At the DFT (PBEsol) level, rhombohedral Nb3TaCN3 (space group R3m) (remark: doubtful: it includes the strain energy of another functional's geometry) shows a formation energy of -1.2 eV per atom.

At the DFT (PBE) level, hexagonal Bi3La5 (space group P63/mcm) shows a formation energy of -0.8 eV per atom.

At the DFT (r2SCAN) level, cubic PaAs (space group Fm-3m) shows a formation energy of -1.2 eV per atom.

According to r2SCAN+rVV10, trigonal Mn2Co2ZnS5 (space group P3m1) has a formation energy of -0.8 eV per atom.

According to r2SCAN+rVV10, orthorhombic BSeCl (space group Amm2) has a formation energy of -0.6 eV per atom.

At the DFT (r2SCAN) level, orthorhombic trisodium borate (space group Cmcm) shows a formation energy of -2.1 eV per atom.

According to DFT (PBE), TiNbN2 (space group P-3m1) (remark: doubtful: it includes the strain energy of another functional's geometry) has a formation energy of -1.4 eV per atom.

According to DFT (r2SCAN), tetragonal Be3ZnTe4 (space group I-42m) has a formation energy of -0.5 eV per atom.

According to DFT (r2SCAN), hexagonal Bi3AuCa5 (space group P63/mcm) has a formation energy of -1.0 eV per atom.

At the r2SCAN+rVV10 level, phenakite-type Be2GeO4 shows a formation energy of -2.5 eV per atom.

According to DFT (PBE), rhombohedral Al3OsCe2 (space group R-3m) has a formation energy of -0.4 eV per atom.

At the PW91 level, TiAlRu2 (space group P4/mmm) (remark: doubtful: it includes the strain energy of another functional's geometry) shows a formation energy of -0.7 eV per atom.

At the DFT (r2SCAN) level, tetragonal ordered Cd0.5Zn0.5GeAs2 (space group I-4) shows a formation energy of -0.2 eV per atom.

As measured, YAs (Fm-3m) has a formation enthalpy of -324 kJ/mol, or -1.68 eV/atom (298 K, thermochemical tables). According to DFT (r2SCAN), rock-salt yttrium monoarsenide has a formation energy of -1.8 eV per atom.

At the DFT (r2SCAN) level, cubic Ir7Rh (space group Fm-3m) shows a formation energy of 0.0 eV per atom.

In experiments on Eu(OH)3 (P63/m), the formation enthalpy is -1332 kJ/mol, or -1.972 eV/atom (298 K). According to r2SCAN+rVV10, Eu(OH)3 (space group Pmn21) has a formation energy of -1.9 eV per atom.

According to DFT (PBEsol), tetragonal Ru2CaAs2 (space group I4/mmm) has a formation energy of -0.7 eV per atom.

According to SevenNet-l3i5 (machine-learned potential), monoclinic WNbTaSe5S (space group Cm) (remark: doubtful: it includes the strain energy of another functional's geometry) has a formation energy of -0.8 eV per atom.

At the DFT (r2SCAN) level, Li3Mn2OsO6 (space group C2/m) shows a formation energy of -1.8 eV per atom.

According to DFT (PBE), tetragonal Mn2As (space group P4/nmm) has a formation energy of -0.2 eV per atom.

According to r2SCAN+rVV10, tetragonal PbGeF4 (space group P4/nmm) has a formation energy of -2.4 eV per atom.

According to DFT (r2SCAN), tetragonal silver tetraiodomercurate(II) has a formation energy of -0.3 eV per atom.

At the DFT (r2SCAN) level, monoclinic Al2GaNa3F12 (space group C2) shows a formation energy of -3.4 eV per atom.

As measured, As2S3 (P21/c) has a formation enthalpy of -22.156 kcal/mol (orpiment, 298 K). According to rev-vdW-DF2, orpiment (diarsenic trisulfide) (space group P21/c) has a formation energy of -0.2 eV per atom.

According to DFT (r2SCAN), triclinic KSi3AsSe5 (space group P1) has a formation energy of -0.6 eV per atom.

According to DFT (r2SCAN), Li2CuTaO4 (space group C2/c) has a formation energy of -2.4 eV per atom.

According to r2SCAN+rVV10, rhombohedral Ta2BS2 (space group R-3m) has a formation energy of -0.9 eV per atom.

At the r2SCAN+rVV10 level, monoclinic Re2Bi4O13 (space group P21) shows a formation energy of -1.6 eV per atom.

At the r2SCAN+rVV10 level, rhombohedral MnTb7I12 (space group R-3) shows a formation energy of -1.3 eV per atom.

According to DFT (r2SCAN), orthorhombic Nb3InPb2O10 (space group Pmc21) has a formation energy of -2.3 eV per atom.

According to DFT (r2SCAN), Ta2Rh6B (space group Fm-3m) has a formation energy of -0.6 eV per atom.

At the DFT (r2SCAN) level, cubic OsV6Si (space group Pm-3) shows a formation energy of -0.4 eV per atom.